First-principles data

* Y2AuGe (Amm2): r²SCAN volume 23.8 Å³ per atom
* Mg3In4Sn4 (C2/m): r²SCAN volume 25.4 Å³ per atom
* PtZn3 (Pmmn): r²SCAN volume 14.0 Å³ per atom
* HfZr3Cu4 (Cm): r²SCAN volume 17.2 Å³ per atom
* Mg4Cu3Zn11 (C2/m): r²SCAN volume 14.9 Å³ per atom
* RuNi3Ge2Si2 (Amm2), uniaxial [010] strain of -2%: r²SCAN volume 12.6 Å³ per atom
* Sr3AsBr3 (Pm-3m): PET-OMat-S (machine-learned potential) volume 35.6 Å³ per atom
* Ag2AlGaS4 (I-4), periodic 1/1 multilayer: PET-OMAD-S+D3(BJ) (machine-learned potential) volume 20.2 Å³ per atom
* Mg2EuAs2 (P-3m1): r²SCAN volume 24.2 Å³ per atom
* Hg4SSe3 (Pm): r²SCAN volume 28.7 Å³ per atom
* Mg2NiB2 (P4/mbm): r²SCAN volume 11.2 Å³ per atom
* Y2RuRh (P4/mmm): r²SCAN volume 19.7 Å³ per atom
* Ti5WRu4 (P4/mmm), at 2 gigapascals: GGA-PBEsol volume 14.3 Å³ per atom
* K2TiCl2I4 (C2/m): GGA-PBEsol volume 33.9 Å³ per atom
* C16H15F3N2S (P-1): r2SCAN+rVV10 volume 9.6 Å³ per atom
* Si1.875Fe1.125N4 (P63/m), randomly substituted solid solution: r²SCAN volume 11.2 Å³ per atom
* WB (tungsten monoboride) (Cmcm): GGA-PBEsol volume 10.4 Å³ per atom [measured: WB (I41/amd): volume 10.27 Å³/atom (diffraction)]
* K2BiF5 (Pnma): r²SCAN volume 17.4 Å³ per atom
* Cs2NaRhF6 (Fm-3m): r2SCAN+rVV10 volume 16.2 Å³ per atom
* Zr3TiPd2 (P4mm): r²SCAN volume 19.0 Å³ per atom
* Ca2MgFe(CO3)4 (P-1): r2SCAN+U volume 10.8 Å³ per atom
* ScAl2AsTe3 (P3m1): r2SCAN+rVV10 volume 28.6 Å³ per atom
* theta-aluminum oxide, uniaxial [100] strain of +1.2%: rigid-ion Morse (force field) volume 9.0 Å³ per atom [measured: unstrained Al2O3 (C2/m): volume 9.37 Å³/atom (diffraction)]
* Rb3NiPu2O9 (P-3m1): r2SCAN+U volume 14.5 Å³ per atom